First-principles data

[r2SCAN] Ga2Ti6C (space group P4/mmm, tetragonal): largest atomic moment = 0.71 μB, magnetisation = 0.00 T, size of the spin polarisation at Fermi level = 0.00 %, lead of parallel spins over the best other order = -25 meV per magnetic atom
[r2SCAN+rVV10] AuRuF7 (space group P-1): largest atomic moment = 1.04 μB, magnetisation = 0.00 T, lead of parallel spins over the best other order = -15 meV per magnetic atom
[HSE06] Os2MgO6 (space group Pnn2, orthorhombic): largest atomic moment = 1.46 μB, magnetisation = 0.68 T
[r2SCAN] Li3O2 (space group P63/mmc): largest atomic moment = 0.40 μB, magnetisation = 0.00 T, lead of parallel spins over the best other order = -19 meV per magnetic atom
[r2SCAN+U] NiMg3O4 (space group Pm-3m, cubic): largest atomic moment = 1.65 μB, magnetisation = 0.00 T, lead of parallel spins over the best other order = -138 meV per magnetic atom
[r2SCAN+U] MnCoO3 (space group R-3, rhombohedral): largest atomic moment = 2.58 μB, magnetisation = 0.00 T, lead of parallel spins over the best other order = -52 meV per magnetic atom [experimental value: saturation magnetisation = 0.161 T (ilmenite, 298 K)]
[r2SCAN+U] Mo3MnZnO8 (space group P6_3mc, hexagonal): largest atomic moment = 3.99 μB, magnetisation = 0.00 T, lead of parallel spins over the best other order = -5 meV per magnetic atom
[r2SCAN+rVV10] RuScSr2O6 (space group C2/m, monoclinic): largest atomic moment = 1.53 μB, magnetisation = 0.00 T, lead of parallel spins over the best other order = -65 meV per magnetic atom [experimental value: RuScSr2O6 (P21/c): ordered moment = 1.97 μB (for Ru, 3 K, neutron powder diffraction)]
[r2SCAN+U+rVV10] CrCuO4 (space group Imma, orthorhombic): largest atomic moment = 0.72 μB, magnetisation = 0.00 T, lead of parallel spins over the best other order = -2 meV per magnetic atom
[r2SCAN+U] AgFe5O8 (space group P4332): largest atomic moment = 3.92 μB, magnetisation = 0.38 T, lead of parallel spins over the best other order = -240 meV per magnetic atom
[r2SCAN+U] Ti5O8 (space group Cmcm, orthorhombic): largest atomic moment = 0.64 μB, magnetisation = 0.00 T, lead of parallel spins over the best other order = -32 meV per magnetic atom
[r2SCAN] GaCo2B (space group Amm2, orthorhombic): largest atomic moment = 0.90 μB, magnetisation = 0.00 T, size of the spin polarisation at Fermi level = 0.00 %
[r2SCAN+U] V3YSr8O16 (space group I4/m, tetragonal): largest atomic moment = 0.77 μB, magnetisation = 0.00 T, lead of parallel spins over the best other order = -63 meV per magnetic atom
[r2SCAN] MnGe (space group P6/mmm): largest atomic moment = 2.43 μB, magnetisation = 0.85 T, size of the spin polarisation at Fermi level = 27 %, lead of parallel spins over the best other order = 41 meV per magnetic atom [experimental value: MnGe (B20, P213): ordered moment = 1.81 μB (for Mn, neutron powder diffraction); MnGe (cubic B20 (FeSi type), P213): saturation moment per atom = 1 μB (ceramic, high-field magnetisation)]
[r2SCAN+rVV10] MnAg2Se3S (space group P2_1, monoclinic): largest atomic moment = 4.21 μB, magnetisation = 0.00 T, lead of parallel spins over the best other order = -49 meV per magnetic atom
[r2SCAN] ScCu5O4 (space group Pc, monoclinic): largest atomic moment = 0.56 μB, magnetisation = 0.00 T, size of the spin polarisation at Fermi level = 0.00 %, lead of parallel spins over the best other order = -43 meV per magnetic atom